tetragonal lanthanum oxyfluoride in No. 129 by r2SCAN+rVV10 => cell volume per atom 15.7 Å^3/atom; vs measured: LaOF (R-3m): volume 15.96 Å³/atom (diffraction)
a-Ge28As26Sb15Se31 by r2SCAN+rVV10 (remark: a learned potential made the glass) => mass density (ρ) 5.03 g/cc